{"compound": "rhombohedral silver indium diselenide (AgInSe2)", "space_group": "R3m", "system": "element: Ag", "method": "r2SCAN+rVV10, harmonic, at constant volume", "harmonic heat capacity at 298 K by r2SCAN [J/(mol K)]": 96.8}
{"compound": "rhombohedral RuGaO₃", "space_group": "R3̄", "system": "with the lattice vectors of RuAlO₃", "method": "PBEsol+DMFT", "electronic heat capacity coefficient γ [mJ/(mol K²)]": 19.235}
{"compound": "CaLaAg4Si4", "space_group": "P4/mmm", "method": "DFT-r2SCAN", "energy above hull [meV/atom]": 2, "cohesive energy [eV/atom]": 4.02, "states at Fermi level [per eV per atom]": 0.26, "unenhanced Sommerfeld coefficient [mJ/(mol K²)]": 6.1, "density [g/cm³]": 6.18}
{"compound": "aluminum arsenide (AlAs)", "system": "P = 4.5 GPa", "lab value": "AlAs (F-43m) at ambient pressure: Grüneisen parameter 0.66 (high-temperature value, thermal expansion), heat capacity 43.2 J/(mol K) (300 K, handbook value); AlAs (cubic, F-43m) at ambient pressure: standard entropy 60.2 J/(mol K) (298 K)", "method": "DFT-PBEsol", "mean Grüneisen parameter at 300 K": 0.278, "heat capacity at constant pressure at 300 K [J/(mol K)]": 43.46, "entropy at 298.15 K [J/(mol K)]": 54.50}
{"compound": "cubic NbFeRuAl", "space_group": "F4̄3m", "method": "DFT-r2SCAN", "isochoric heat capacity (50 K) [J/(mol K)]": 9.6, "isochoric heat capacity (100 K) [J/(mol K)]": 42.4, "isochoric heat capacity (200 K) [J/(mol K)]": 77.6, "isochoric heat capacity (298 K) [J/(mol K)]": 88.8, "isochoric heat capacity (600 K) [J/(mol K)]": 96.8, "isochoric heat capacity (1000 K) [J/(mol K)]": 98.8}
{"compound": "hexagonal CaPtZn", "space_group": "P6̄2m", "method": "DFT-r2SCAN", "energy above hull [meV/atom]": 40, "cohesive energy [eV/atom]": 3.90, "states at Fermi level [per eV per atom]": 0.28, "unenhanced Sommerfeld coefficient [mJ/(mol K²)]": 1.95, "density [g/cm³]": 8.50, "formation energy with spin-orbit coupling [eV/atom]": -0.785}
{"compound": "tetragonal V₂Pd₉In", "space_group": "P4/mmm", "method": "DFT-r2SCAN", "energy above hull [meV/atom]": 2, "cohesive energy [eV/atom]": 4.41, "states at Fermi level [per eV per atom]": 0.53, "unenhanced Sommerfeld coefficient [mJ/(mol K²)]": 14.9, "density [g/cm³]": 10.82}
{"compound": "hexagonal Zr₅GaSn₃", "space_group": "P6₃/mcm", "method": "DFT-r2SCAN", "energy above hull [meV/atom]": 0.0, "cohesive energy [eV/atom]": 5.29, "states at Fermi level [per eV per atom]": 0.62, "unenhanced Sommerfeld coefficient [mJ/(mol K²)]": 13.23, "density [g/cm³]": 7.59, "formation energy with spin-orbit coupling [eV/atom]": -0.727}
{"compound": "orthorhombic magnesia (MgO)", "space_group": "Ibam", "lab value": "MgO (Fm-3m): heat capacity 37.15 J/(mol K) (single crystal, 298 K, macrocrystal)", "method": "DFT-r2SCAN", "isochoric heat capacity (50 K) [J/(mol K)]": 1.6, "isochoric heat capacity (100 K) [J/(mol K)]": 8.6, "isochoric heat capacity (200 K) [J/(mol K)]": 26.2, "isochoric heat capacity (298 K) [J/(mol K)]": 36.2, "isochoric heat capacity (600 K) [J/(mol K)]": 45.8, "isochoric heat capacity (1000 K) [J/(mol K)]": 48.4}
{"compound": "hexagonal Ta₄Nb₃", "space_group": "P6/mmm", "system": "-2.4% (0001) biaxial strain", "method": "PBEsol+DMFT", "electronic heat capacity coefficient γ [mJ/(mol K²)]": 13.188}
{"compound": "cubic Sr₃Pd₆In₂", "space_group": "Im3̄m", "method": "DFT-r2SCAN", "energy above hull [meV/atom]": 29, "cohesive energy [eV/atom]": 3.83, "states at Fermi level [per eV per atom]": 0.42, "unenhanced Sommerfeld coefficient [mJ/(mol K²)]": 10.9, "density [g/cm³]": 7.58}
{"compound": "A15 Mo₃Sn", "system": "+1.6% (110) biaxial strain", "method": "PBEsol+DMFT", "electronic heat capacity coefficient γ [mJ/(mol K²)]": 6.656}
{"compound": "rhombohedral molybdenum diselenide (MoSe2)", "space_group": "R3̄m", "method": "PBEsol+DMFT", "electronic heat capacity coefficient γ [mJ/(mol K²)]": 2.256}
{"compound": "monoclinic Ba₂Au₆InGe", "space_group": "C2/m", "method": "DFT-r2SCAN", "energy above hull [meV/atom]": 87, "cohesive energy [eV/atom]": 3.60, "states at Fermi level [per eV per atom]": 0.35, "unenhanced Sommerfeld coefficient [mJ/(mol K²)]": 8.2, "density [g/cm³]": 10.55, "formation energy with spin-orbit coupling [eV/atom]": -0.509}
{"compound": "monoclinic ZnIn₂Ga₃", "space_group": "Cm", "method": "DFT-r2SCAN", "energy above hull [meV/atom]": 63, "cohesive energy [eV/atom]": 2.41, "states at Fermi level [per eV per atom]": 0.31, "unenhanced Sommerfeld coefficient [mJ/(mol K²)]": 4.38, "density [g/cm³]": 6.84}
{"compound": "rhombohedral Sr₃Mn₂O₆", "space_group": "R3̄c", "method": "r2SCAN+U", "vibrational entropy (50 K) [J/(mol K)]": 12, "vibrational entropy (100 K) [J/(mol K)]": 57, "vibrational entropy (200 K) [J/(mol K)]": 156, "vibrational entropy (298 K) [J/(mol K)]": 239, "vibrational entropy (600 K) [J/(mol K)]": 411, "vibrational entropy (1000 K) [J/(mol K)]": 547}
{"compound": "rhombohedral Ni₃Tl₂SeS", "space_group": "R3m", "method": "PBEsol+DMFT", "electronic heat capacity coefficient γ [mJ/(mol K²)]": 13.405}
{"compound": "tetragonal La₂Ni₄Ge₃P", "space_group": "P4̄m2", "method": "DFT-r2SCAN", "energy above hull [meV/atom]": 47, "cohesive energy [eV/atom]": 4.91, "states at Fermi level [per eV per atom]": 0.60, "unenhanced Sommerfeld coefficient [mJ/(mol K²)]": 14.1, "density [g/cm³]": 7.56}
{"compound": "monoclinic SnGeS₃", "space_group": "P2₁/c", "method": "r2SCAN+rVV10", "vibrational entropy (50 K) [J/(mol K)]": 25.0, "vibrational entropy (100 K) [J/(mol K)]": 62.5, "vibrational entropy (200 K) [J/(mol K)]": 123.0, "vibrational entropy (298 K) [J/(mol K)]": 166.0, "vibrational entropy (600 K) [J/(mol K)]": 248.5, "vibrational entropy (1000 K) [J/(mol K)]": 311.5}
{"compound": "trigonal dititanium carbide (Ti2C)", "space_group": "P3̄m1", "method": "DFT-r2SCAN", "energy above hull [meV/atom]": 53, "cohesive energy [eV/atom]": 6.36, "states at Fermi level [per eV per atom]": 0.58, "unenhanced Sommerfeld coefficient [mJ/(mol K²)]": 4.11, "density [g/cm³]": 4.49}
{"compound": "monoclinic BaAl₄O₇", "space_group": "C2/c", "method": "DFT-r2SCAN", "isochoric heat capacity (50 K) [J/(mol K)]": 29, "isochoric heat capacity (100 K) [J/(mol K)]": 77, "isochoric heat capacity (200 K) [J/(mol K)]": 152, "isochoric heat capacity (298 K) [J/(mol K)]": 202, "isochoric heat capacity (600 K) [J/(mol K)]": 265, "isochoric heat capacity (1000 K) [J/(mol K)]": 286}
{"compound": "orthorhombic MgCoSi₂", "space_group": "Cmcm", "method": "DFT-r2SCAN", "energy above hull [meV/atom]": 55, "cohesive energy [eV/atom]": 4.23, "states at Fermi level [per eV per atom]": 0.33, "unenhanced Sommerfeld coefficient [mJ/(mol K²)]": 3.08, "density [g/cm³]": 4.26}
{"compound": "HfTi2Pd4As4", "space_group": "Pm", "method": "DFT-r2SCAN", "energy above hull [meV/atom]": 19, "cohesive energy [eV/atom]": 4.75, "states at Fermi level [per eV per atom]": 0.14, "unenhanced Sommerfeld coefficient [mJ/(mol K²)]": 3.7, "density [g/cm³]": 8.84, "formation energy with spin-orbit coupling [eV/atom]": -0.780}
{"compound": "trigonal TiSi₂N₄", "space_group": "P3̄m1", "method": "PET-MAD, harmonic, on a structure that the potential relaxed and DFT didn't", "ratio of the lowest phonon gap's upper edge to its lower (1 if there is no gap) by a learned potential": 1.05, "zero-point energy by a learned potential [meV per atom]": 101.3, "vibrational entropy at 298 K by a learned potential [J/(mol K)]": 70.0}